Calculated properties

According to DFT-LDA, SnCsF₂Br (space group Cm, monoclinic) has a calculated electronic band gap of 3.1 eV. At the HSE06 hybrid DFT level, KCu2As (space group I41/amd) shows a calculated electronic band gap of 1.4 eV. At the r2SCAN meta-GGA level, GaCr₄GeC₂ (space group P-6m2, hexagonal) shows a calculated electronic band gap of 0.0 eV. At the HSE06 hybrid DFT level, antiperovskite Li₃HTe shows a calculated electronic band gap of 3.6 eV. According to HSE06 hybrid DFT, SrTl₂SiO₄ (space group Pmn2₁, orthorhombic) has a calculated electronic band gap of 1.7 eV. According to rev-vdW-DF2, Pt₂TiSe₆ (space group P-3m1, trigonal) has a calculated electronic band gap of 0.0 eV. At the HSE06 hybrid DFT level, Co₃Fe₃Pd₂Pt₂ (space group Pmn2₁, orthorhombic) (superlattice period 2 + 2) shows a calculated electronic band gap of 0.0 eV. According to HSE06 hybrid DFT, Zn₂Cd₃MgSe₆ (space group Cm, monoclinic) (-1% equibiaxial strain in (001)) has a calculated electronic band gap of 2.0 eV. At the HSEsol level, La3Mg4Lu (space group P4/mmm) shows a calculated electronic band gap of 0.0 eV. At the r2SCAN meta-GGA level, NpNiLa₂S₅ (space group Cmc2₁, orthorhombic) shows a calculated electronic band gap of 0.0 eV. According to HSE06 hybrid DFT, hexagonal diamond Si (space group P63/mmc) has a calculated electronic band gap of 1.0 eV. In the lab, it shows a band gap of 1.2 eV (4-layer polytype, optical transmission). At the HLE16 level, indium nitride shows a calculated electronic band gap of 0.6 eV. Experiment gives it a band gap of 0.7 eV (photoluminescence).